Crystal  Symmetry  Case  Functional  Volume per atom [Å^3/atom]  lab value
ScHfMo4  F-43m  at 5 GPa  LDA  16.7  -
Al5 Rh6 Zr1  Cmmm  -  r2SCAN  14.0  -
tetragonal BaNi2As2  I4/mmm  -  r2SCAN  20.1  -
L21 ScCo2Sn  -  -  vdW-DF-C09  14.4  volume 14.81 Å³/atom (diffraction)
rubidium aluminium molybdate  P-3m1  -  r2SCAN+rVV10  16.2  -
Ca2PtGaO6  R-3  at 4 GPa  PBEsol  11.0  -
Zn3SSe2  P3m1  -  r2SCAN  21.6  -
YMg2Au2  P21/m  -  r2SCAN  21.0  -
Mo3 S4  R-3  -  r2SCAN+rVV10  19.0  volume 18.99 Å³/atom (diffraction)
Cu2 Hg1 Se2 Te2 Zr1  Fmm2  (100)-plane biaxial strain: +1%  PBEsol  26.6  -
Ba4 Fe3 Ni1 O12  R-3m  -  r2SCAN+U  12.9  -
Au1 La1 Sn1 Te3  P2_1/m  -  r2SCAN+rVV10  31.2  -